## calcium magnesium nitride (CaMg2N2) in #164, uniaxial [0001] strain of -1.5%
DD-RSH-CAM results
calculated direct band gap: 3.642 eV
experimental value: unstrained CaMg2N2 (trigonal P-3m1): band gap = 3.2 eV (powder, 300 K, diffuse reflectance)

## LaPb2NaS4 in #139
r2SCAN+rVV10 results
ab-plane hole mass: 0.16 m_e
hole mass parallel to the c-axis: 0.26 m_e

## strontium metaphosphate (SrP2O6) in #14, T = 300 K
r2SCAN meta-GGA results
median heat-carrier speed in the least thermally conductive direction: 2.0 km/s
median lifetime of heat-carrying phonons along the direction of lowest thermal conductivity: 6.2 ps

## La4MgAg5 in P4/mmm
r2SCAN meta-GGA results
average Bader charge of La: 1.28 e
average Bader charge of Mg: 1.43 e
average Bader charge of Ag: -1.31 e

## TaSrF7 in #11
r2SCAN meta-GGA results
rms vibrational amplitude of Sr in the a direction at 298 K: 0.101 Å
root-mean-square displacement of strontium atoms along b at 298 K: 0.094 Å
u_rms,∥c(Sr, 298 K): 0.087 Å
rms vibrational amplitude of Ta in the a direction at 298 K: 0.079 Å
root-mean-square displacement of tantalum atoms along b at 298 K: 0.083 Å
u_rms,∥c(Ta, 298 K): 0.078 Å

## Ba4SiAs4 in #218
r2SCAN+rVV10 results
elastic modulus c11: 84.7 GPa
elastic modulus c12: 20.3 GPa
elastic modulus c44: 17.2 GPa

## Bi6Ca5Sr5 in #38
r2SCAN+rVV10 results
E_hull: 15 meV atom⁻¹
energy of cohesion: 3.31 eV per atom
ρ_calc: 5.66 g cm⁻³
heat of formation with spin-orbit effects included: -1.034 eV per atom

## Rb2CsGe2Cl7 in #12
r2SCAN+rVV10 results
energy offset between the first and second valence bands: 0.57 eV

## CuPdBr4 in C2/m
r2SCAN+U+rVV10 results
heat of formation: -0.4 eV per atom

## AlGa4Mn in #140
r2SCAN meta-GGA results
electric field gradient (EFG) Vzz at manganese nuclei: -1.42 ×10²¹ V/m²
Mn-site field-gradient asymmetry parameter: 0.00
magnitude of e²qQ/h at the Mn site: 11.4 MHz
highest NQR transition frequency for Mn: 3.41 MHz
electric field gradient (EFG) Vzz at gallium nuclei: -6.96 ×10²¹ V/m²
Ga-site field-gradient asymmetry parameter: 0.99

## Nb6BiS8 in #147
r2SCAN meta-GGA results
atomic volume: 18 Å3/atom

## Ir3Ru in #221
HSE03 results
remark: doubtful
average Fermi velocity: 8.059 10⁵ m/s

## Bi4WO8Te in P-42m, (102) surface
r2SCAN meta-GGA results
remark: may be polar
surface energy σ: 0.4 J/m²

## GaCs2H5 in #107
r2SCAN meta-GGA results
electron effective mass: 0.93 m_e

## a-SiCaTiOx (Si:Ca:Ti = 55:37:8)
r2SCAN+rVV10 results
remark: a learned potential made the glass
harmonic vibrational heat capacity per unit mass at 500 K: 0.904 J g⁻¹ K⁻¹
harmonic vibrational heat capacity per unit mass at 600 K: 0.951 J g⁻¹ K⁻¹

## rock-salt ThC in Fm-3m
r2SCAN meta-GGA results
heat of formation: -0.4 eV per atom
experimental value: formation enthalpy = -123.8 kJ/mol (298 K, standard enthalpy of formation)